DFT results

Sm3RuO7 [Amm2] was studied in r2SCAN, where its bulk modulus equals 127 GPa.
anorpiment (arsenic trisulfide) was studied in r2SCAN+rVV10, where its bulk modulus equals 18 GPa. In the lab, As2S3 (monoclinic alpha (orpiment), P21/c) shows a bulk modulus of 13.3 GPa (300 K, high-pressure powder XRD).
Within r2SCAN+rVV10, defect chalcopyrite cobalt thiogallate is found to have a bulk modulus of 53 GPa.
Within r2SCAN, Ti3Nb3Si2 [R32] is found to have a bulk modulus of 160 GPa.
Within SevenNet-l3i5 (machine-learned potential), Y5IrZn4 [P4/mmm] is found to have a bulk modulus of 69 GPa.
Y2Bi [P4/nmm] was studied in r2SCAN+rVV10, where its bulk modulus equals 60 GPa.
Within r2SCAN, Zn2GaAl [C2/m] is found to have a bulk modulus of 82 GPa.
Within r2SCAN, IrTeSe2 [P1] is found to have a bulk modulus of 54 GPa.